r²SCAN+U run on BaMo2(P2O7)2 (C2/c), at 300 K finished: lattice thermal conductivity κL = 1.4 W/(m K), isotopically pure lattice thermal conductivity = 1.4 W/(m K), phonon thermal conductivity κph in grains of size 100 nm = 1.3 W/(m K), phonon thermal diffusivity = 0.69 mm²/s, ρc_v = 2.03 MJ/(m³ K), heat-capacity-weighted anharmonic phonon linewidth as a percentage of frequency = 2.7
DFT-r2SCAN run on MgZn2TeO6 (C2/c), T/K = 300 finished: phonon thermal conductivity along the a axis = 4.2 W/(m K), b-direction phonon thermal conductivity kph = 4.6 W/(m K), lattice part of the thermal conductivity along c = 3.0 W/(m K)
r²SCAN+rVV10 run on PtSe2 (R-3m), T/K = 300 finished: phonon thermal conductivity along the a axis = 60 W/(m K), b-direction phonon thermal conductivity kph = 60 W/(m K), lattice part of the thermal conductivity along c = 0.98 W/(m K) [measured: PtSe2 (P-3m1): thermal conductivity 40.42 W/(m K) (in the basal plane, 59 nm thick flake, from Eg mode, optothermal Raman), thermal conductivity 4.6 W/(m K) (give or take 0.7, along c, at room temperature, by frequency-domain thermoreflectance, on a bulk crystal)]
DFT-r2SCAN run on BaMg2O3 (Immm), T/K = 300 finished: phonon thermal conductivity along the a axis = 9.6 W/(m K), b-direction phonon thermal conductivity kph = 11 W/(m K), lattice part of the thermal conductivity along c = 7.9 W/(m K)
DFT-r2SCAN run on InGeNbO6 (P4_2nm), T/K = 600 finished: phonon thermal conductivity along the a axis = 5.5 W/(m K), b-direction phonon thermal conductivity kph = 5.5 W/(m K), lattice part of the thermal conductivity along c = 5.5 W/(m K)